Calculated properties

ZnPdP in F$\bar{4}$3m
functional: MACE-MPA-0 (machine-learned potential)
volume: 16.3 Å³/atom

Rb2OsCl6 in I4/mmm
functional: r2SCAN+rVV10
volume: 26.4 Å³/atom

rock-salt LaTe in Fm-3m
functional: LAK
volume: 36.0 Å³/atom
lab value: volume 32.91 Å³/atom (diffraction)

Mn$_3$SnBr$_8$ in R$\bar{3}$m
functional: r2SCAN+U+rVV10
volume: 28.8 Å³/atom

2H-SnS2 in P-3m1
functional: r2SCAN+D3(BJ)
volume: 23.0 Å³/atom

AuCu3-type ScPd$_3$
functional: DFT-r2SCAN
volume: 15.7 Å³/atom
lab value: volume 15.50 Å³/atom (diffraction)

high quartz (silica)
functional: non-SCC DFTB (tight binding)
volume: 13.0 Å³/atom
lab value: volume 13.23 Å³/atom (diffraction)

BaFeCoP$_2$ in F222
functional: DFT-PBEsol
volume: 17.1 Å³/atom